Formula	Space group	System	experiment	Theory	Result
TiAl2/AlGaSb2(110) interface	-	-	-	r²SCAN	interfacial energy per unit area (γ_int) 1.00 J/m2
Mo	Im-3m	(211) surface, ending in Mo over Mo	work function 4.36 eV ((211) face)	r²SCAN	WF 4.09 eV
R-3m Ge4As2Te7(0001) grown on R-3m BaTiF6(11-20)	-	-	-	r2SCAN+rVV10	work per unit area to separate the interface into two free surfaces 0.20 J/m2; shortest nearest-neighbor distance across the interface 3.11 Å
CoRh5Ir6	Immm	-	-	r²SCAN	density of states at the Fermi level 1.03 per eV per atom
Ag6PaCl12	R-3, No. 148	-	-	r2SCAN+rVV10	density of states at the Fermi level 0.48 per eV per atom
AlB2-type TbB2	-	-	-	r²SCAN	bare intraband plasma frequency ħω_p 5.32 eV; lowest principal unscreened plasma frequency 4.82 eV; energy of the lowest plasmon mode 17.99 eV; solar absorptance of an opaque sample 54 %; luminous transmittance of a 10 nm thick film 52 %; energy width ΔE of the hyperbolic window 0.00 eV
RbBe2B2O4(BO3)	Pmn21	-	-	r²SCAN	refractive index for polarisation parallel to the a-axis 1.583; nb 1.565; n (E ∥ c) 1.518
Al2SSe2	Cc, No. 9	+1% [001] uniaxial strain, lateral dimensions fixed	-	r²SCAN	calculated direct gap Eg,dir 3.226 eV